Simulation summary

r2SCAN+rVV10 gives CdSe (cadmium selenide) [P42/mnm] a volume of 29.8 Å^3/atom. Measurements on CdSe (P63mc) find a volume of 28.05 Å³/atom (diffraction).
DFT-PBEsol gives YScN2 [Cmmm] a volume of 12.8 Å^3/atom.
MACE-MPA-0 (machine-learned potential) predicts that ordered Mg0.5Cd0.25Zn0.25S [P-4m2] has a volume of 23.1 Å^3/atom.
DFT-r2SCAN gives Ag2CuP4O12 [C2/c] a volume of 12.8 Å^3/atom.
r2SCAN+rVV10 gives La4TeS3 [P63/mmc] a volume of 27.3 Å^3/atom.
DFT-r2SCAN predicts that NiO [R-3m] (-1% uniaxial strain along [1-100]) has a volume of 9.0 Å^3/atom. Experimentally, unstrained NiO (Fm-3m) has a volume of 9.11 Å³/atom (diffraction).
DFT-PBEsol predicts that Au6InSn2 [C2/m] has a volume of 19.7 Å^3/atom.
DFT-r2SCAN gives post-aragonite barium carbonate a volume of 13.3 Å^3/atom. In the lab, BaCO3 (Pnma) shows a volume of 15.23 Å³/atom (diffraction).
r2SCAN+rVV10 predicts that C4H7O4N7 [P-1] has a volume of 9.1 Å^3/atom. In experiments on it, the volume is 9.74 Å³/atom (173 K, diffraction).
DFT-r2SCAN predicts that Ca2Ge3 [Cmcm] has a volume of 24.1 Å^3/atom.
PET-MAD-S 1.6 (machine-learned potential) gives LiAgBa2Te2F2 [P-4m2] a volume of 24.9 Å^3/atom.
r2SCAN+rVV10 gives CsRb(SH)2 [Pm] a volume of 27.9 Å^3/atom.
GFN1-xTB (tight binding) predicts that Ga9NAs8 [P31m] (+0.8% biaxial strain in the (10-10) plane) has a volume of 22.8 Å^3/atom.
CHGNet 0.3.0 (machine-learned potential) predicts that Sr3NiN2O [P4/mmm] (+0.75% biaxial strain in the (001) plane) has a volume of 18.5 Å^3/atom.
DFT-r2SCAN predicts that beta-potassium hexafluoroaluminate [I4/m] has a volume of 15.1 Å^3/atom.
DFT-r2SCAN predicts that ordered Mo0.5W0.5GeSi [C2/m] (at 2.5 GPa) has a volume of 14.1 Å^3/atom.
DFT-PBEsol gives Mg4RhCu [I422] a volume of 17.8 Å^3/atom.
DFT-PBEsol predicts that marcasite FeS2 [Pnnm] has a volume of 13.0 Å^3/atom. As measured, FeS2 (Pnnm) has a volume of 13.61 Å³/atom (diffraction).
DFT-r2SCAN predicts that Ti2MnSi2 [P4/mbm] has a volume of 14.5 Å^3/atom.
mBEEF predicts that ZnGeSbP [I212121] has a volume of 24.0 Å^3/atom.
DFT-PBEsol gives Zr4MnFeZn2 [Pmma] (2 + 2 superlattice) a volume of 16.6 Å^3/atom.
DFT-PBEsol gives BaSc2S4O12 [P-1] a volume of 14.8 Å^3/atom.
MACE-MPA-0 (machine-learned potential) gives MoPt2Au2 [P-3m1] a volume of 16.5 Å^3/atom.
r2SCAN+U gives Ba3Cu2HgO6 [P4/mmm] a volume of 17.2 Å^3/atom.
SOGGA predicts that BaTiO3 [R-3] has a volume of 13.9 Å^3/atom. When BaTiO3 (R3m) is measured, the volume is 12.83 Å³/atom (diffraction).
DFT-PBEsol predicts that CuAgP2N4 [P2221] (2 + 2 superlattice) has a volume of 10.2 Å^3/atom.
DFT-PBEsol predicts that PdTaF6 [Fm-3m] (at 2 GPa) has a volume of 18.6 Å^3/atom.
r2SCAN+rVV10 gives Ba2ZnPN [P21/m] a volume of 24.7 Å^3/atom.
DFT (LDA) predicts that ordered PbGe0.75Sn0.25 [Amm2] (at 1 GPa) has a volume of 31.1 Å^3/atom.
r2SCAN+rVV10 gives ordered InSb0.75As0.25 [P-43m] a volume of 33.0 Å^3/atom.
HSE06+D3 predicts that rock-salt gallium nitride [Fm-3m] has a volume of 9.1 Å^3/atom. Experimentally, GaN (P63mc) has a volume of 11.52 Å³/atom (diffraction).
DFT-r2SCAN gives SrPtGe [I41md] a volume of 23.8 Å^3/atom.